DFT results

cadmium diarsenide (I4122) (at 1.5 GPa) was studied in GGA-PBEsol, where its lowest optical phonon at the zone centre (negative if imaginary) equals 48.00 cm⁻¹, its mean lattice thermal conductivity at 300 K equals 3.062 W/(m K), its lattice thermal conductivity across the c axis at 300 K equals 2.175 W/(m K), its lattice thermal conductivity along the c axis at 300 K equals 4.836 W/(m K) and its mean lattice thermal conductivity at 300 K with a single isotope of each element equals 3.078 W/(m K). perovskite CsCaH3 (Pm-3m) was studied in r²SCAN, where its volume equals 20 Å³/atom. Within LDA (VWN), W2S3Te (P3m1) is found to have a computed band gap of 0.5 eV. Within r²SCAN, ScZrN2 (R-3m) is found to have a density of 5.82 g/cm³, a cohesive energy of 6.92 eV/atom and a states at Fermi level of 0.24 per eV per atom. Within HSE06@PBE, Ga2AlNP2 (Imm2) is found to have a computed band gap of 1.2 eV. calcium thiocyanate (P42/nmc) was studied in r2SCAN+rVV10, where its lowest optical vibration at Γ equals 70 cm⁻¹ and its highest vibration at Γ, with the longitudinal shift equals 2113 cm⁻¹. Within r²SCAN, LiYRuRh3 (P63mc) is found to have a volume of 16 Å³/atom. Within PET-OMAD-S (machine-learned potential), L21 HfCu2Al is found to have a shear modulus (Hill average) of 42.52 GPa, a Young's modulus (Hill average) of 115.3 GPa, an elastic constant C11 of 167.5 GPa, an elastic constant C12 of 116.3 GPa, an elastic constant C44 of 59.74 GPa and a Poisson's ratio (Hill average) of 0.356. CaCN2 (R-3m) was studied in HSE, where its electronic permittivity equals 3.08, its lowest optical vibration at Γ equals 246 cm⁻¹ and its highest vibration at Γ, with the longitudinal shift equals 2259 cm⁻¹. MoWC2 (P-6m2) was studied in WC, where its volume equals 10 Å³/atom. NaBiMn2O6 (R3) was studied in r2SCAN+rVV10, where its shear modulus equals 55 GPa and its Young's modulus equals 141 GPa. BaSe·2H2O (P4mm) was studied in r2SCAN+rVV10, where its density equals 3.91 g/cm³, its energy above competing phases equals -16 meV/atom and its cohesive energy equals 3.91 eV/atom. Within DFT-LDA, wurtzite mercuric sulfide is found to have a volume of 25 Å³/atom. Experimentally, HgS (F-43m) has a volume of 25.05 Å³/atom (diffraction). Within r2SCAN+D4, sulfur dibromide (P21) is found to have a volume of 31 Å³/atom. Within r2SCAN+rVV10, TlZrTe3 (Pmmn) is found to have a width of the hyperbolic range of photon energy of 0.76 eV, a chroma C* of 2, a lightness L* of 69, a redness a* of -1, a yellowness b* of -2 and a least plasma energy over polarisations of 0.93 eV. Within DFT-LDA, AgAl3 (Pm-3m) is found to have a volume of 16 Å³/atom. K2HfP2 (Ibam) was studied in GGA-PBE, where its formation energy equals -0.7 eV/atom. Sc2RuOs (Fm-3m) was studied in r²SCAN, where its volume equals 16 Å³/atom. Within r²SCAN, Hf6TcBi2 (P-62m) is found to have a density of 13.33 g/cm³, a cohesive energy of 5.68 eV/atom and a states at Fermi level of 0.83 per eV per atom. RbCoO2 (Cmce) was studied in HSE, where its computed band gap equals 1.3 eV. Within r²SCAN, NaInSe2 (I-42d) is found to have a density of 4.04 g/cm³, an energy above competing phases of 9 meV/atom and a cohesive energy of 3.14 eV/atom. niobium arsenide (P-6m2) was studied in PBEsol+SOC, where its density of states within about 0.2 eV of the Fermi level equals 0.199 states/eV per atom and its mean Fermi velocity equals 3.203 10⁵ m/s. Within r²SCAN, Sc2NiGa3 (P63/mmc) is found to have a formation energy of -0.6 eV/atom. Within PBEsol, Reuss's bound at 300 K, Ta3B2 (P4/mbm) is found to have a Reuss bulk modulus at 300 K by PBEsol of 270 GPa. γ-molybdenum monocarbide (P-6m2) (-0.75% uniaxial strain along [11-20]) was studied in GGA-PBE, where its volume equals 10 Å³/atom. Within r²SCAN, CdAl2Se4 (Fd-3m) is found to have a mean electron effective mass of 0.13 m_e. Within r²SCAN, ScTiAl2 (I4/mmm) is found to have a largest atomic moment of 1.14 μB, a magnetisation of 0.28 T, a size of the spin polarisation at Fermi level of 33 % and a lead of parallel spins over the best other order of 24.5 meV per magnetic atom. Within the Bethe-Salpeter equation (on r2SCAN's bands), bromine chloride (P3121) is found to have a binding energy of the lowest singlet exciton by the Bethe-Salpeter equation of 0.873 eV, a height of the first bright exciton above the lowest singlet of 0.000 meV, a total oscillator strength of the first bright exciton of 1.86 per nm³, a best-polarised oscillator strength of the first bright exciton of 5.6 per nm³ and a height of the lowest singlet exciton above the lowest triplet of 440.8 meV. Within r²SCAN, Mg2MnGa3 (Cmcm) is found to have a density of 5.11 g/cm³, an energy above competing phases of -15 meV/atom, a cohesive energy of 2.73 eV/atom and a states at Fermi level of 0.32 per eV per atom. Within GGA-PBE, AlB2-type titanium diboride (at 4.5 GPa) is found to have a density of states within about 0.2 eV of the Fermi level of 0.133 states/eV per atom, a Drude plasma energy (mean over directions) of 3.571 eV, a Drude plasma energy (in the basal plane) of 3.674 eV, a Drude plasma energy (along c) of 3.355 eV, a resistivity times mean free path, ρλ (mean over directions) of 22.93 10⁻¹⁶ Ω m² and a resistivity times mean free path, ρλ (in the basal plane) of 20.89 10⁻¹⁶ Ω m². lithium lanthanum orthosilicate (I-4) was studied in r²SCAN, where its density equals 4.56 g/cm³, its energy above competing phases equals 40 meV/atom and its cohesive energy equals 6.27 eV/atom. Within r2SCAN+rVV10, BaNbO2(OH)3 (P1) is found to have a formation energy of -2.2 eV/atom.